First-principles data

With r2SCAN+rVV10, we obtain for Na2CrCl4 (space group P21/c) a mass density of 2.60 g/cm^3, a formation energy ΔE$_{cp}$ relative to the most competing phases of 7 meV atom⁻¹ and a cohesive energy of the solid of 3.45 eV atom⁻¹. With r2SCAN+rVV10, we obtain for LiCaPO4 (space group I-4) a mass density of 3.00 g/cm^3, a formation energy ΔE$_{cp}$ relative to the most competing phases of 41 meV atom⁻¹ and a cohesive energy of the solid of 5.61 eV atom⁻¹. Experimentally, TmRuGa3 (Pm-3m) has a volume of 17.09 Å³/atom (diffraction). With r2SCAN, we obtain for TmRuGa3 (space group Pm-3m) an average volume per atom of 16.9 Å³/atom. With r2SCAN, we obtain for RbKPa2Si4O14 (space group Amm2) a mass density of 4.09 g/cm^3, a formation energy ΔE$_{cp}$ relative to the most competing phases of -9 meV atom⁻¹ and a cohesive energy of the solid of 6.51 eV atom⁻¹. With PBE, we obtain for LiMnSn2S6 (space group C2/m) an average volume per atom of 21.9 Å³/atom. Calculations on Rb$_4$LiCl$_5$ (space group I4/m) with r2SCAN+rVV10 yield a mass density of 3.02 g/cm^3 and a cohesive energy of the solid of 3.33 eV atom⁻¹. With r2SCAN+rVV10, we obtain for Ba$_3$Cd$_2$O$_3$Se$_2$ (space group R3m) a heat of formation of -2.06 eV atom⁻¹. Calculations on B2NP (space group P-4m2) (-1% biaxial strain in the (001) plane) with r2SCAN yield a lattice strain perpendicular to the (001) planes of 0.474 %.